crystal, symmetry, system, functional, remark, result, observed
K3La2AcTe6, C2/m, -, r2SCAN+rVV10 shifted to the HSE06 gap, -, refractive index along c* at a wavelength of 589 nm 2.51; real part of the refractive index for E ∥ b at 589 nm 2.74; RI at 589 nm (along a) 2.74, -
K2SiH6, P-3m1, -, r2SCAN meta-GGA, without LO-TO splitting, highest Γ-point phonon frequency 1823 cm^-1, "K2SiH6 (Fm-3m): highest zone-centre phonon = 1739 cm⁻¹ (powder, Raman)"
CsYMo2O8, P2/c, holes, r2SCAN with spin–orbit coupling, -, max. power factor/τ (T = 300 K) 16 ×10¹⁰ W/(m K² s); max. power factor/τ (T = 600 K) 25 ×10¹⁰ W/(m K² s); max. power factor/τ (T = 900 K) 27 ×10¹⁰ W/(m K² s), -
RbLiPtCl6, P312, -, r2SCAN+rVV10, -, 4p-projected electron count per Rb site in the occupied bands 6.0; occupied Rb 4p band center relative to the valence band maximum -8.87 eV; 5d-projected electron count per Pt site in the occupied bands 8.0; occupied Pt 5d band center relative to the valence band maximum -3.31 eV; 3p-projected electron count per Cl site in the occupied bands 5.4; occupied Cl 3p band center relative to the valence band maximum -1.70 eV, -
W3Ge, P4/nmm, -, r2SCAN meta-GGA, -, shear modulus G 162 GPa; E-modulus 403 GPa, -
Ti2WCo, P4/mmm, -, r2SCAN meta-GGA, -, density ρ 9.60 g cm⁻³; formation energy with respect to competing phases 79 meV per atom; cohesive energy 5.67 eV atom⁻¹; total DOS at the Fermi energy 0.67 per eV per atom, -
Mn2GeBr6, C2/m, -, r2SCAN+rVV10, -, a 16.82 Å; unit-cell parameter b 3.882 Å; c-axis lattice parameter 7.761 Å; density ρ 4.437 g cm⁻³; nearest-neighbor distance averaged over all atoms 2.697 Å; conventional unit cell angle β 102.2 degrees, -
C4H8Cl2GeO2, C2/c, valence-band holes, r2SCAN with spin–orbit coupling, -, "Seebeck coefficient (1e+18 cm⁻³ doping, 300 K) 671 μV/K; Seebeck coefficient (1e+19 cm⁻³ doping, 300 K) 473 μV/K; Seebeck coefficient (1e+20 cm⁻³ doping, 300 K) 278 μV/K; Seebeck coefficient (1e+21 cm⁻³ doping, 300 K) 111 μV/K", -
Zr2GaN, P6_3/mmc, -, r2SCAN meta-GGA, -, shear modulus G 98.7 GPa; E-modulus 244 GPa; negative ratio of transverse to axial strain 0.24; density ρ 6.86 g cm⁻³; bulk modulus 156 GPa; universal elastic anisotropy index 0.06, -
K2Cu3(SeO3)4, P-1, -, r2SCAN+U, -, bulk modulus B 29 GPa, -
tantalum(IV) chloride (TaCl4), C2/m, T = 600 K, r2SCAN+rVV10, -, ω at 50% κ_ph accumulation (100 nm grains) 49 cm^-1; ω at 90% κ_ph accumulation (100 nm grains) 141 cm^-1, -
(101) Rb3Cr7O12 surface, C2/m, -, RPBE, -, DFT-RPBE adsorption energy E_ads of H -0.53 eV, -